compound	symmetry	system	theory	remark	result	lab value
monoclinic CuBa8Si16	#6	-	r2SCAN meta-GGA	-	elastic modulus c11 41.2 GPa; elastic modulus c12 23.5 GPa; elastic modulus c13 30.6 GPa; elastic modulus c22 64.6 GPa; elastic modulus c23 19.7 GPa; elastic modulus c33 60.6 GPa	-
monoclinic NiN2Se2	#12	-	r2SCAN+rVV10	-	elastic modulus c44 3.3 GPa; elastic modulus c55 4.6 GPa; elastic modulus c66 34.3 GPa; elastic modulus c15 -0.6 GPa; elastic modulus c25 1.2 GPa; elastic modulus c35 -1.0 GPa	-
cubic Mo5W3	#229	-	r2SCAN meta-GGA	-	minimum Mo–Mo interatomic distance 2.73 Å; NN W–Mo separation 2.73 Å	-
tetragonal PdCs3H5	#127	-	r2SCAN meta-GGA	-	strongest IR peak position 1489 cm-1; integrated molar absorption coefficient of the strongest IR band 2767 km/mol; sum of infrared (IR) band intensities 9386 km/mol; maximum polar-mode LO frequency ωLO 1559 cm-1	-
Zn2GaPN4	I-4	N on Zn's site, site 2a at 0 0 0	DD-RSH-CAM	further charges may be stable	(+3/+2) level relative to the valence band maximum 0.07 eV; (+3/+2) level's depth below the conduction band minimum 4.39 eV; (+2/+1) level relative to the valence band maximum 0.49 eV; (+2/+1) level's depth below the conduction band minimum 3.97 eV; (+1/0) level relative to the valence band maximum 1.59 eV; (+1/0) level's depth below the conduction band minimum 2.87 eV	-
CaPd3Au2	P6/mmm	-	r2SCAN meta-GGA	-	D(EF) with spin-orbit interaction 0.48 per eV per atom	-
SnAt2	-	sheet	r2SCAN meta-GGA	-	calculated bandgap 1.84 eV	-
Mg2PN3	Cmc21	-	r2SCAN meta-GGA	-	rate of change of band-gap energy with temperature at 300 K -0.69 meV/K; energy gap shift due to zero-point motion -499 meV; total bandgap shift (zero-point + thermal) at 300 K -605 meV; band gap shift ΔEg at 300 K relative to 0 K -106 meV; Tr(ε∞)/3 4.00	-
monoclinic H3O2	#15	-	r2SCAN+rVV10	-	average self-force constant of H 243 N/m; average self-force constant of O 486 N/m	-
Cs5Tl2Br12	P-1	-	r2SCAN+rVV10	-	cesium 5p occupation number per atom 6.0; barycentre of the filled part of the Cs 5p band referenced to the valence band edge Ev -7.10 eV; thallium 6s occupation number per atom 1.1; barycentre of the filled part of the Tl 6s band referenced to the valence band edge Ev -6.64 eV; thallium 6p occupation number per atom 1.4; bromine 4p occupation number per atom 5.5	-
cubic PaHg2TlCl6	#225	-	r2SCAN+rVV10	-	E_hull 107 meV/atom; E_coh 3.32 eV atom⁻¹; density 4.85 g cm⁻³; spin-orbit-corrected formation energy per atom -1.429 eV atom⁻¹	-
monoclinic Sn6SbAs2Te3	#12	-	r2SCAN+rVV10	-	average Sn Bader charge 0.63 e; average Sb Bader charge -0.42 e; average As Bader charge -0.80 e; average Te Bader charge -0.58 e	-
triclinic K2Np3O14Te2	#2	-	r2SCAN+U	-	E_hull 0.0 meV/atom; density 5.94 g cm⁻³	-
C7H7N3OS	P-1	-	r2SCAN+rVV10	-	electron effective mass 4.00 m0	-
trigonal Si3N4(10-10)/CdTe(110) stack	-	-	r2SCAN+rVV10 with HSE06 band edges	-	valence band offset ΔEv (positive if lower in CdTe) -1.50 eV; conduction band offset ΔEc (positive if lower in CdTe) 3.35 eV	-
orthorhombic Pd2NbGe3	#26	-	r2SCAN meta-GGA	-	absorptive part of the interband relative permittivity at 0.5 eV 33; absorptive part of the interband relative permittivity at 0.75 eV 40; absorptive part of the interband relative permittivity at 1 eV 33; absorptive part of the interband relative permittivity at 1.25 eV 29; absorptive part of the interband relative permittivity at 1.5 eV 24; absorptive part of the interband relative permittivity at 2 eV 20	-
Ag(110)/CsPbCl3(110) interface, fit 2	-	-	r2SCAN+rVV10	-	shortest interatomic distance across the interface 2.59 Å; interface dipole (ID) -9.12e-05 eV	-
tetragonal TaKN2	#122	-	r2SCAN meta-GGA	-	formation enthalpy -1.11 eV atom⁻¹	-
Ba3Sr2Ca4Mg3Si6O24	P3	-	r2SCAN meta-GGA	-	rigidity modulus 66.4 GPa; Young's modulus 166 GPa; Poisson's ratio σ 0.25; density 4.29 g cm⁻³; incompressibility K 112 GPa; universal elastic anisotropy index 0.24	-
monoclinic Mo2Ba4LiN7	#13	-	r2SCAN meta-GGA	-	conduction-band density-of-states effective mass 1.8 m0; effective density of states for electrons at T = 300 K 6e+19 cm⁻³; gap to the next-higher conduction band 0.07 eV; hole effective mass 8.7 m0; DOS effective mass m*_DOS (holes) 6.6 m0; 300 K effective density of valence-band states NV 4.3e+20 cm⁻³	-
tetragonal Ta4BaO6	#123	-	DFT-LDA	-	calculated bandgap 0.00 eV	-
rock salt LiBr	-	-	r2SCAN meta-GGA	-	calculated bandgap 5.87 eV	band gap = 7.6 eV
RhNiPd4	Amm2	-	PBEsol+DMFT	-	largest local d moment surviving at long times in the paramagnet 0.780 μ_B; max. d-shell μ_inst 1.334 μ_B	-
rhombohedral PrBr2	#160	-	r2SCAN+rVV10	-	formation enthalpy -1.98 eV atom⁻¹	-